| Crystal | Symmetry | expt. | Method | Remark | E_f [eV atom⁻¹] |
|---|---|---|---|---|---|
| SnIr2BaSb | P21/m, monoclinic | - | DFT-r2SCAN | - | -0.5 |
| ThInLiCl6 | P-31c, trigonal | - | r²SCAN+rVV10 | - | -2.1 |
| Cu2Si | Fm-3m | - | DFT-HSE06 | - | 0.1 |
| ZrHf3CN3 | Pm-3m, cubic | - | r²SCAN+SOC | doubtful: it includes the strain energy of another functional's geometry | -1.8 |
| K2Mn(SO4)2·2H2O | P-1 | K2Mn(SO4)2(H2O)2 (phase not stated): formation enthalpy = -743.7 kcal/mol (298 K) | rVV10 | - | -1.5 |
| ferroelectric lithium niobate | R3c, rhombohedral | formation enthalpy = -1342 kJ/mol, or -2.782 eV/atom (rhombohedral, powder, 298 K, oxide melt solution calorimetry with thermochemical cycle) | revPBE+D3 | - | -2.5 |
| InIr2Y6 | Immm, orthorhombic | - | DFT-r2SCAN | - | -0.7 |
| MgAs2 | I4122, tetragonal | - | DFT-r2SCAN | - | -0.4 |
| Mg2SrBa3P4 | Cm, monoclinic | - | DFT-PBEsol | - | -1.0 |
| SnNi3Li4O8 | C2/m, monoclinic | - | r²SCAN+U | - | -1.7 |
| ZrAu4S4 | I-42m, tetragonal | - | DFT-r2SCAN | - | -0.4 |
| silver tetrachlorogallate | I-4, tetragonal | - | BEEF-vdW | doubtful: it relaxed to a cell whose proportions differ from the given one's by over 8% | -1.1 |